First-principles data

1. monoclinic perovskite bismuth manganite (space group C2/c, No. 15): r2SCAN+U fit to orders, Monte Carlo Curie temperature from energy mapping 274 K [experimental value: Curie temperature = 100 K (roughly, by magnetometry, on a single crystal)]